optB88-vdW gives mercury telluride (HgTe) (No. 216) (remark: without LO-TO splitting) a highest zone-center phonon frequency of 100 cm-1. In the lab, HgTe (zinc blende, F-43m) shows a highest zone-centre phonon of 116 cm⁻¹ (film, 1.5 K, resonant Raman scattering).

r2SCAN predicts that Cs2Sr2PBi (No. 99) ((100) biaxial strain, ε = +1.5%) (remark: without LO-TO splitting) has a highest zone-center phonon frequency of 180 cm-1.

rVV10 predicts that InGaS2 (No. 160) (+1% uniaxial deformation along [0001], cell otherwise fixed) (remark: without LO-TO splitting) has a highest zone-center phonon frequency of 316 cm-1.

r2SCAN gives Sr2Ag(BO3)2 (No. 12) (remark: without LO-TO splitting) a highest zone-center phonon frequency of 1341 cm-1.

HSE06 gives HfThF8 (No. 119) (remark: without LO-TO splitting) a highest zone-center phonon frequency of 567 cm-1.

r2SCAN gives type-II clathrate silicon (remark: without LO-TO splitting) a highest zone-center phonon frequency of 488 cm-1. When Si (diamond cubic, Fd-3m) is measured, the highest zone-centre phonon is 520 cm⁻¹ (single crystal, micro-Raman).

r²SCAN+rVV10 gives BAsO3 (No. 14) (remark: without LO-TO splitting) a highest zone-center phonon frequency of 1338 cm-1.

r2SCAN predicts that K2NaH2F (Cm) (+1.2% biaxial strain in the (001) plane) (remark: without LO-TO splitting) has a highest zone-center phonon frequency of 908 cm-1.

PBEsol predicts that bismuth dioxide (BiO2) (No. 15) (remark: without LO-TO splitting) has a highest zone-center phonon frequency of 633 cm-1.

r2SCAN gives NdZnSbO (No. 129) (remark: without LO-TO splitting) a highest zone-center phonon frequency of 441 cm-1.

r2SCAN gives CdGe2O5 (No. 2) (remark: without LO-TO splitting) a highest zone-center phonon frequency of 870 cm-1.

PBEsol gives Nb2WMoCo8 (P3m1) (remark: without LO-TO splitting) a highest zone-center phonon frequency of 399 cm-1.

HSE06+D3 predicts that HP1-silicon disulfide (No. 14) (+2.4% strain applied along the [010] axis) (remark: without LO-TO splitting) has a highest zone-center phonon frequency of 615 cm-1. As measured, unstrained SiS2 (bulk chain structure of edge-sharing tetrahedra, Ibam) has a highest zone-centre phonon of 630 cm⁻¹ (Raman).

r2SCAN gives MgCu2-type BaRh2 (remark: without LO-TO splitting) a highest zone-center phonon frequency of 181 cm-1.

SevenNet-0 (machine-learned potential) gives PdCu2Te6 (P-31m) (remark: without LO-TO splitting) a highest zone-center phonon frequency of 144 cm-1.

PBEsol predicts that Ta2AlB (No. 194) (remark: without LO-TO splitting) has a highest zone-center phonon frequency of 704 cm-1.

PET-OMAD-S (machine-learned potential) gives SnSi4C5 (No. 119) (remark: without LO-TO splitting) a highest zone-center phonon frequency of 856 cm-1.

r2SCAN gives 4H-silicon carbide (No. 186) (+4.5% shear deformation between [0001] and [1-100]) (remark: without LO-TO splitting) a highest zone-center phonon frequency of 928 cm-1. Experimentally, unstrained SiC (3-layer polytype, F-43m) has a highest zone-centre phonon of 795 cm⁻¹ (Raman).

rVV10 gives SnPb2O4 (P1) (+3% biaxial strain in the (001) plane) (remark: without LO-TO splitting) a highest zone-center phonon frequency of 586 cm-1.

r2SCAN predicts that tetragonal bismuth oxide iodide (remark: without LO-TO splitting) has a highest zone-center phonon frequency of 450 cm-1.

GFN1-xTB (tight binding) gives cubic titanium disulfide (No. 227) ((110) biaxial strain, ε = -1.5%) (remark: without LO-TO splitting) a highest zone-center phonon frequency of 341 cm-1.

PBEsol gives RbKHgO2 (No. 107) (remark: without LO-TO splitting) a highest zone-center phonon frequency of 618 cm-1.

r2SCAN gives cubic hafnium tungstate (remark: without LO-TO splitting) a highest zone-center phonon frequency of 1042 cm-1.

r2SCAN gives Cu3VSeS3 (R3m) (remark: without LO-TO splitting) a highest zone-center phonon frequency of 446 cm-1.

r2SCAN predicts that AgPO2F2 (No. 15) (remark: has imaginary modes; without LO-TO splitting) has a highest zone-center phonon frequency of 1269 cm-1.

SevenNet-0 (machine-learned potential) predicts that Mn2FeAl3 (No. 123) (+2.25% shear deformation between [001] and [110]) (remark: without LO-TO splitting) has a highest zone-center phonon frequency of 305 cm-1.

BEEF-vdW predicts that gallium(II) sulfide (GaS) (No. 166) (+1.5% shear deformation between [11-20] and [0001]) (remark: without LO-TO splitting) has a highest zone-center phonon frequency of 348 cm-1. As measured, GaS (3R rhombohedral R-3m) has a highest zone-centre phonon of 362 cm⁻¹ (film, Raman).

PET-MAD-S 1.6 (machine-learned potential) predicts that Ca2HfZrSbP3 (No. 6) ((001) biaxial strain, ε = +0.5%) (remark: without LO-TO splitting) has a highest zone-center phonon frequency of 309 cm-1.

r2SCAN predicts that Sr2CuF7 (No. 15) (remark: has imaginary modes; without LO-TO splitting) has a highest zone-center phonon frequency of 674 cm-1.

r2SCAN predicts that InGa3PSb2As (No. 25) (-3% uniaxial deformation along [001], cell otherwise fixed) (remark: without LO-TO splitting) has a highest zone-center phonon frequency of 323 cm-1.

SevenNet-l3i5 (machine-learned potential) predicts that BaAg2SiTe3Se (No. 8) (remark: without LO-TO splitting) has a highest zone-center phonon frequency of 365 cm-1.

HSE06 predicts that TaAu (No. 63) (remark: without LO-TO splitting) has a highest zone-center phonon frequency of 179 cm-1.